{"formula": "ScTaO4", "sg": "I41md", "xc": "PBEsol", "magnetic moment [μB per atom]": 0.00}
{"formula": "BaSn(BO3)2", "sg": "R-3c, No. 167", "xc": "r2SCAN", "volume [Å³ per atom]": 12.9}
{"formula": "K3TiCl6", "sg": "P21/c", "xc": "r2SCAN+U+rVV10", "volume [Å³ per atom]": 26.6}
{"formula": "Ga4SeS3", "sg": "P3m1", "xc": "r2SCAN+rVV10", "magnetic moment [μB per atom]": 0.00}
{"formula": "Ru3SiO8", "sg": "Immm, No. 71", "xc": "PBEsol", "mean distance from Ru to its 6 nearest neighbours [Å]": 1.960}
{"formula": "Rb4Zr3Se14", "sg": "C2/c, No. 15", "xc": "r2SCAN+rVV10", "formation energy [eV per atom]": -1.18}
{"formula": "epsilon-TiH2", "sg": "I4/mmm, No. 139", "case": "external pressure of 3 GPa", "xc": "PBEsol", "change in volume [%]": -1.927}
{"formula": "NdScO3", "sg": "Pnma", "measured": "NdScO3 (Pnma): band gap 5.52 eV (film, ellipsometry)", "xc": "HSE06", "remark": "4f levels left out", "theoretical least direct gap [eV]": 6.15}
{"formula": "Na2CuAs", "sg": "P6_3/mmc, No. 194", "xc": "HSE06", "theoretical band gap [eV]": 0.22}
{"formula": "Li3Mg2Hg2", "sg": "R-3m", "xc": "r2SCAN", "formation energy [eV per atom]": -0.28}
{"formula": "Sc4AsP3", "sg": "Pm-3m, No. 221", "xc": "r2SCAN", "remark": "doubtful: it includes the strain energy of another functional's geometry", "energy of mixing from ScAs and ScP in the Fm-3m structure [meV/atom]": 8.324}
{"formula": "Nowotny–Juza LiZnP", "case": "uniaxial strain ∥ [001]: -1%", "measured": "unstrained LiZnP (half-Heusler, F-43m): band gap 2.04 eV", "xc": "GW (G0W0@PBEsol)", "theoretical band gap [eV]": 1.68}
{"formula": "Rh2H3", "sg": "P-4m2", "xc": "r2SCAN", "remark": "the magnetic order is undecided", "magnetic moment [μB per atom]": 0.06}
{"formula": "KBaBi", "sg": "Pnma, No. 62", "xc": "HSE06", "magnetic moment [μB per atom]": 0.00}
{"formula": "(NO2)H3F4", "sg": "R3", "xc": "r2SCAN+D4", "density [g/cm³]": 1.67, "energy above competing phases [meV/atom]": 25}
{"formula": "RuWMo2", "sg": "Fm-3m, No. 225", "xc": "r2SCAN", "density of states within about 0.2 eV of the Fermi level [states/eV per atom]": 1.131, "mean Fermi velocity [10⁵ m/s]": 4.033, "shear modulus (Hill average) [GPa]": 103.8, "Young's modulus (Hill average) [GPa]": 278.3, "elastic constant C11 [GPa]": 405.9, "elastic constant C12 [GPa]": 233.0}